{"compound": "perovskite KCoF3", "space_group": "Pm-3m", "method": "PBEsol+U", "remark": "on the crystal relaxed again in that, with a U of 3.32 eV on Co", "static dielectric constant": 8, "observed": "static permittivity = 7.04 (capacitance at 100 kHz)"}
{"compound": "Cs4Au2SbP", "space_group": "Amm2", "method": "DFT-PBEsol", "remark": "doubtful", "static dielectric constant": 14}
{"compound": "BaZn2P2", "space_group": "I4/mmm", "method": "DFT-r2SCAN", "static dielectric constant": 30}
{"compound": "ordered Mg₀.₄Zn₀.₆S", "space_group": "#44", "method": "DFT-PBEsol", "static dielectric constant": 8}
{"compound": "MnVO3", "space_group": "P-1", "method": "r²SCAN+U and HSE06", "static dielectric constant": 20}
{"compound": "wurtzite beryllium telluride", "space_group": "#186", "method": "HSEsol", "static dielectric constant": 8}
{"compound": "TiAgLiO₃", "space_group": "#12", "method": "DFT-HSE06", "static dielectric constant": 26}
{"compound": "LuYPSbO₈", "space_group": "#119", "method": "DFT-r2SCAN", "static dielectric constant": 13}
{"compound": "BaNi₂P₂O₈", "space_group": "#148", "method": "PBEsol+U", "static dielectric constant": 10}
{"compound": "ordered AlP₀.₂Sb₀.₈", "space_group": "#82", "method": "DFT-PBEsol", "static dielectric constant": 13}
{"compound": "Ta₂ScLaO₈", "space_group": "#5", "system": "under biaxial strain of -3% in the (100) plane, other dimensions fixed", "method": "DFT-r2SCAN", "static dielectric constant": 24}
{"compound": "HfSiOTe3", "space_group": "Cmmm", "method": "DFT-r2SCAN", "static dielectric constant": 19}